* C3H6NNaO4 (space group P21/c): r2SCAN+rVV10 energy of formation -0.76 eV per atom
* In2PoS2 (space group I41md): r2SCAN+rVV10 energy of formation -0.58 eV per atom
* SbSeBr (space group P63mc): r2SCAN+D3(BJ) energy of formation -0.55 eV per atom
* rocksalt MnS: BEEF-vdW energy of formation -0.72 eV per atom [experiment: formation enthalpy = -214 kJ/mol (298 K, thermochemical tables)]
* SnBiTe3 (space group R-3): SevenNet-l3i5 (machine-learned potential) (remark: doubtful: it includes the strain energy of another functional's geometry) energy of formation -0.17 eV per atom
* double perovskite Cs2CuSbBr6: r2SCAN+rVV10 energy of formation -1.21 eV per atom
* ordered TiS1.5Te0.5 (space group P3m1): RPA@r2SCAN (remark: doubtful: it includes the strain energy of another functional's geometry) energy of formation -1.30 eV per atom
* ordered In0.75Al0.25Te (space group Pmn21): r2SCAN+rVV10 energy of formation -0.33 eV per atom
* SnTe2 (space group P-3m1): r2SCAN+rVV10 energy of formation -0.14 eV per atom
* Cs8Cu16IrV7Se32 (space group P1): r2SCAN+rVV10 energy of formation -0.79 eV per atom
* OsTe2Cl12 (space group P-1): r2SCAN+rVV10 energy of formation -0.76 eV per atom
* AgAlS2 (space group P3m1): DFT-LDA (remark: doubtful: it includes the strain energy of another functional's geometry) energy of formation -0.80 eV per atom
* In2Al2PAs3 (space group Cmm2): DFT-LDA energy of formation -0.35 eV per atom
* AgScSnO4 (space group I-4): HSE06 hybrid DFT energy of formation -1.85 eV per atom
* CaIn5O8 (space group F-43m): r2SCAN meta-GGA energy of formation -1.96 eV per atom
* ZnSnP2O7 (space group P-1): HSE06 hybrid DFT energy of formation -2.02 eV per atom
* Cs17Pr18CuS36 (space group Amm2): HSEsol energy of formation -1.98 eV per atom
* HfRhSi (space group Pnma): r2SCAN meta-GGA energy of formation -1.12 eV per atom
* Y2ScZrP4 (space group P2/m): PET-OMAD-S (machine-learned potential) energy of formation -1.60 eV per atom
* InGa3P3Sb (space group P3m1): r2SCAN meta-GGA energy of formation -0.34 eV per atom
* Pb3CdSn2Se6 (space group Amm2): r2SCAN meta-GGA energy of formation -0.57 eV per atom
* C28H22N4 (space group P-1): r2SCAN+rVV10 energy of formation 0.03 eV per atom
* Hg2Be4S3Se3 (space group P3m1): HSE06 hybrid DFT energy of formation -0.67 eV per atom
* MnFeSi5 (space group Cmcm): r2SCAN meta-GGA energy of formation -0.14 eV per atom
* cubic BaSnO3: DFT (PBEsol) energy of formation -2.31 eV per atom
* RuBiAs (space group P21/c): r2SCAN meta-GGA energy of formation -0.14 eV per atom
* YTixAl1−xO3 (x = 0.625) (space group Pnma), random solid solution: r2SCAN+U energy of formation -3.63 eV per atom
* As2O5 (space group P212121): MS2 energy of formation -1.25 eV per atom [experiment: formation enthalpy = -924.9 kJ/mol]
* AlGa3P3As (space group R3m): PET-OMat-S (machine-learned potential) energy of formation -0.43 eV per atom
* Cu2GaAlS4 (space group I-4): HSE06 hybrid DFT energy of formation -0.86 eV per atom
* AgGaP2Se6 (space group C2): r2SCAN meta-GGA (remark: doubtful: it includes the strain energy of another functional's geometry) energy of formation -0.28 eV per atom
* Rb3HoTm2O6 (space group C2/m): r2SCAN meta-GGA energy of formation -3.02 eV per atom